composition, source, unit cell volume [Å³]
"YbIn4Pt (Cmcm, Z = 4, diffraction)", measured, 553
"GaN (zincblende, F-43m, Z = 4)", measured, 91
"CuAlGeSe4 (I-4, Z = 2, 295 K, powder X-ray diffraction)", measured, 331
"H12PtC6N6O8 (P21/c, 66 atoms per cell, 296 K, diffraction)", measured, 642